We ran r2SCAN, harmonic on hexagonal KNbS2 (space group P63/mmc) and found that its r2SCAN vibrational entropy at 298 K is 104.4 J/(mol K), its DFT (r2SCAN) frequency of the lowest-lying period-doubling lattice mode (imaginary taken as negative) is 34 cm-1, its max. phonon frequency at q = 0 (r2SCAN, without NAC) is 407 cm-1, its mean phonon wavenumber at the r²SCAN level is 231 cm-1, its E_ZPE (r2SCAN) is 43.0 meV per atom and its max. imag. phonon freq. (r2SCAN, listed as negative, 0 if none) is 0 cm-1.
When alpha-AgGaO2 is calculated with r2SCAN, harmonic, the r2SCAN vibrational entropy at 298 K is 88.0 J/(mol K), the DFT (r2SCAN) frequency of the lowest-lying period-doubling lattice mode (imaginary taken as negative) is 33 cm-1, the max. phonon frequency at q = 0 (r2SCAN, without NAC) is 670 cm-1, the mean phonon wavenumber at the r²SCAN level is 325 cm-1, the E_ZPE (r2SCAN) is 60.4 meV per atom and the max. imag. phonon freq. (r2SCAN, listed as negative, 0 if none) is 0 cm-1. Measurements on it find a highest zone-centre phonon of 674 cm⁻¹ (3-layer polytype, powder, Raman).